Computed values

Boltzmann equation in r2SCAN run on tetragonal VCs₄Se₄ in P4₂/nmc, tetragonal, temperature: 300 (remark: without scattering by spins) finished: mean lattice thermal conductivity in r2SCAN at 300 K = 0.37 W/(m K), lattice thermal conductivity in its worst direction at 300 K by the Boltzmann equation in r2SCAN = 0.36 W/(m K), ratio of the best direction's lattice thermal conductivity to the worst's at 300 K by the Boltzmann equation in r2SCAN = 1.03
DFT (r2SCAN) run on tetragonal RuNiCaGe₂ in I4̄m2, tetragonal finished: mean Bader basin volume (Ca) = 13.3 Å³, mean Bader basin volume (Ni) = 14.3 Å³, mean Bader basin volume (Ru) = 19.6 Å³, mean Bader basin volume (Ge) = 19.2 Å³
r2SCAN+rVV10 run on orthorhombic BeMgTe₂ in Pmn2₁, orthorhombic finished: energy above hull = 49 meV/atom, cohesive energy = 3.37 eV/atom, density = 4.36 g/cm³, formation energy with spin-orbit coupling = -0.686 eV/atom
DFT (PBEsol) run on Co2GeS4 in I-42m finished: volume = 17.9 Å³/atom
DFT (r2SCAN) run on rhombohedral In₈PAs₅Sb₂ in R3m, rhombohedral (remark: metallic, and in good metals electrons carry most of the heat; the lattice part leaves out scattering by electrons, so may be too high) finished: lowest optical phonon at the zone centre (negative if imaginary) = 21.54 cm⁻¹, mean lattice thermal conductivity at 300 K = 10.64 W/(m K), lattice thermal conductivity across the c axis at 300 K = 11.53 W/(m K), lattice thermal conductivity along the c axis at 300 K = 8.868 W/(m K), mean lattice thermal conductivity at 300 K with a single isotope of each element = 10.67 W/(m K)
DFT (r2SCAN) run on orthorhombic AuSr in Cmcm, orthorhombic finished: reflectance (450 nm) = 33 %, reflectance (550 nm) = 44 %, reflectance (633 nm) = 57 %, reflectance (650 nm) = 59 %
r2SCAN+rVV10 run on Rb3BAs2 in C2/c finished: volume = 34.0 Å³/atom; vs experimental value: volume 34.62 Å³/atom (diffraction)
hybrid DFT (HSE06) run on rhombohedral MgInB₂O₆ in R3̄, rhombohedral finished: calculated gap of one spin = 6.45 eV